NaCl-type BaSe, at 6 GPa by DFT (PBEsol) → directional harmonic mean hole mass ⟨1/m_h*⟩⁻¹ 0.417 m0, G_VRH 26.50 GPa, Young's modulus E in the Hill approximation 70.08 GPa, elastic modulus C11 158.1 GPa, elastic modulus C12 19.66 GPa
scheelite SrWO4 (I41/a) by DFT (PBE) → directional harmonic mean hole mass ⟨1/m_h*⟩⁻¹ 2.725 m0
MgAgAs-type LuNiSb by WC (remark: doubtful: the gap is so narrow that the bands may be inverted) → directional harmonic mean hole mass ⟨1/m_h*⟩⁻¹ 0.238 m0 [measured: hole mass 1.2 m_e (300 K, density-of-states mass)]
Bi₂Sb₂Se₃Te₃ (R3m, No. 160), -2% uniaxial strain along [1-100] by PBE+D3(BJ) (remark: doubtful: the gap is so narrow that the bands may be inverted) → directional harmonic mean hole mass ⟨1/m_h*⟩⁻¹ 0.170 m0
c-BN, +0.5% biaxial strain in the (111) plane by PW91 → directional harmonic mean hole mass ⟨1/m_h*⟩⁻¹ 0.527 m0, elastic strain energy 0.866 meV/atom, mean in-plane stress σ_∥ (positive = tensile) 5.050 GPa
anatase TiO₂, +1% biaxial strain in the (001) plane by DFT (PBE) → directional harmonic mean hole mass ⟨1/m_h*⟩⁻¹ 1.459 m0, elastic strain energy 1.783 meV/atom, mean in-plane stress σ_∥ (positive = tensile) 2.663 GPa [measured: unstrained TiO2 (anatase, I41/amd): hole mass 0.8 m_e]
zinc-blende CdS (F-43m, No. 216), -3.6% biaxial strain in the (001) plane, other dimensions held by revTPSS → directional harmonic mean hole mass ⟨1/m_h*⟩⁻¹ 0.311 m0, elastic strain energy 27.74 meV/atom, mean in-plane stress σ_∥ (positive = tensile) -4.942 GPa [measured: unstrained CdS (phase not stated): hole mass 0.8 m_e (weighted average)]
beryllium zinc sulfide (BeZnS₂) (P-4m2, No. 115), -3.6% uniaxial strain along [100] by DFT (r2SCAN) → directional harmonic mean hole mass ⟨1/m_h*⟩⁻¹ 0.460 m0
cubic ZnS, -3% uniaxial strain along [001] by DFT-LDA → directional harmonic mean hole mass ⟨1/m_h*⟩⁻¹ 0.368 m0, elastic strain energy 3.338 meV/atom, σ_uniaxial (tensile > 0) -1.765 GPa [measured: unstrained ZnS (zincblende, F-43m): hole mass 0.59 m_e (300 K)]
magnesium zinc selenide (Mg₄ZnSe₅) (C2/m, No. 12) by DFT (PBEsol) → directional harmonic mean hole mass ⟨1/m_h*⟩⁻¹ 0.535 m0
barium magnesium antimonide (BaMg₂Sb₂) (P-3m1, No. 164) by mBJ → directional harmonic mean hole mass ⟨1/m_h*⟩⁻¹ 0.296 m0
YScAlN3 (P3m1) by DFT (PBEsol) (remark: doubtful: the gap is so narrow that the bands may be inverted) → directional harmonic mean hole mass ⟨1/m_h*⟩⁻¹ 0.423 m0
Ga₂Al₂P₃As (Pm, No. 6) by DFT (PBEsol) → directional harmonic mean hole mass ⟨1/m_h*⟩⁻¹ 0.222 m0
stishovite (SiO₂), -1.2% uniaxial strain along [110] by DFT (PBEsol) → directional harmonic mean hole mass ⟨1/m_h*⟩⁻¹ 1.198 m0, elastic strain energy 2.259 meV/atom, σ_uniaxial (tensile > 0) -7.216 GPa
CsAu intermetallic (Pm-3m, No. 221), -1.2% uniaxial strain along [001] by DFT (PBE) → directional harmonic mean hole mass ⟨1/m_h*⟩⁻¹ 0.148 m0
lanthanum hafnium titanium oxide (La₂HfTiO₇) (Imma, No. 74) by DFT (r2SCAN) (remark: doubtful) → directional harmonic mean hole mass ⟨1/m_h*⟩⁻¹ 0.671 m0
Sr3PbTe4 (Pm-3m) by WC → directional harmonic mean hole mass ⟨1/m_h*⟩⁻¹ 0.384 m0
c-BAs, at 2.5 GPa by DFT (PBE) → directional harmonic mean hole mass ⟨1/m_h*⟩⁻¹ 0.232 m0
indium aluminum nitride (InAlN₂) (R3m, No. 160) by revPBE+D3(BJ) → directional harmonic mean hole mass ⟨1/m_h*⟩⁻¹ 0.383 m0
zinc-blende ZnSe (F-43m, No. 216) by TPSS → directional harmonic mean hole mass ⟨1/m_h*⟩⁻¹ 0.246 m0 [measured: hole mass 0.6 m_e (density-of-states)]
YSbO₄ (P2/c, No. 13) by DFT (PBE) (remark: doubtful) → directional harmonic mean hole mass ⟨1/m_h*⟩⁻¹ 2.977 m0
scandium indium gallium nitride (ScInGaN₃) (P3m1, No. 156) by PW91 → directional harmonic mean hole mass ⟨1/m_h*⟩⁻¹ 0.683 m0
PbZnTe2 (P3m1) by DFT-LDA (remark: doubtful: the gap is so narrow that the bands may be inverted) → directional harmonic mean hole mass ⟨1/m_h*⟩⁻¹ 0.321 m0
HfSiC₂ (R3m, No. 160), +1.2% biaxial strain in the (0001) plane by DFT (PBEsol) (remark: doubtful) → directional harmonic mean hole mass ⟨1/m_h*⟩⁻¹ 1.110 m0
zinc telluride (ZnTe) (F-43m, No. 216), at 0.5 GPa by PBE+U → directional harmonic mean hole mass ⟨1/m_h*⟩⁻¹ 0.208 m0 [measured: ZnTe (zincblende, F-43m) at ambient pressure: hole mass 0.65 m_e]
zinc-blende GaN (F-43m, No. 216) by DFT (PBEsol) → directional harmonic mean hole mass ⟨1/m_h*⟩⁻¹ 0.353 m0 [measured: GaN (wurtzite, P63mc): hole mass 0.8 m_e (approximate)]
TiSiC₂ (P-4m2, No. 115), on the lattice of GeSiC2 by DFT (r2SCAN) → directional harmonic mean hole mass ⟨1/m_h*⟩⁻¹ 1.186 m0
zinc-blende CdSe, -0.5% biaxial strain in the (001) plane by RPBE → directional harmonic mean hole mass ⟨1/m_h*⟩⁻¹ 0.168 m0, elastic strain energy 0.307 meV/atom, mean in-plane stress σ_∥ (positive = tensile) -0.211 GPa [measured: unstrained CdSe (P63mc): hole mass 0.6 m_e (density-of-states)]
zinc-blende SiGe (F-43m, No. 216) by mBJ → directional harmonic mean hole mass ⟨1/m_h*⟩⁻¹ 0.189 m0
rock-salt MgS (Fm-3m), at 15 GPa by revTPSS → directional harmonic mean hole mass ⟨1/m_h*⟩⁻¹ 0.496 m0
Na2GeO3 (Cmc21) by DFT-LDA → directional harmonic mean hole mass ⟨1/m_h*⟩⁻¹ 2.932 m0
Cd4TeS3 (Cm) by DFT (PBEsol) → directional harmonic mean hole mass ⟨1/m_h*⟩⁻¹ 0.214 m0, G_VRH 15.66 GPa, Young's modulus E in the Hill approximation 42.83 GPa, highest zone-center phonon frequency of the computed cell 279.0 cm-1, energy of mixing ΔE_mix (reference states: CdS and CdTe, both in space group P63mc) 33.63 meV/atom, Poisson's ratio (Voigt–Reuss–Hill average) 0.367